Laboratory data

compound, source, conventional cell volume [Å³]
"PrCo2B2C (I4/mmm, 12 atoms per cell, 298 K)", experimental, 135.3
"C4H5O3F3 (P-1, Z = 2, 100 K, diffraction)", experimental, 299.5
"C5H7S (P-1, 52 atoms per cell, 293 K, diffraction)", experimental, 511.1
"YbAl2Ge2 (P-3m1, 5 atoms per cell, 293 K, diffraction)", experimental, 106.7
"BaLiP (P63/mmc, Z = 2, diffraction cell quoted from ICSD 416890)", experimental, 150.9
"CuPtF6 (P-1, 16 atoms per cell, diffraction)", experimental, 196.5
"Cs2ReCl6 (K2PtCl6 type, Fm-3m, 36 atoms per cell)", experimental, 1080
"Zr3Tl2OF12 (R-3m, hexagonal axes, Z = 6, 293 K, diffraction)", experimental, 1542
"NdCrAsO (P4/nmm, Z = 2, 300 K, diffraction)", experimental, 139.9
"C8H6I (R-3m, hexagonal axes, 90 atoms per cell, 294 K, diffraction)", experimental, 1072
"KH2PO4 (tetragonal, I-42d, 32 atoms per cell, 298 K)", experimental, 387
"CsSbF4 (Pbam, Z = 8, diffraction)", experimental, 961.5
"CdS (hexagonal, P63mc, 4 atoms per cell)", experimental, 99.6
"La2Si2O7 (P41, 88 atoms per cell, diffraction)", experimental, 1157
"Sr3NiRhO6 (K4CdCl6 type, R-3c, hexagonal axes, Z = 6)", experimental, 882
"YPt2 (Fd-3m, Z = 8, diffraction)", experimental, 437.2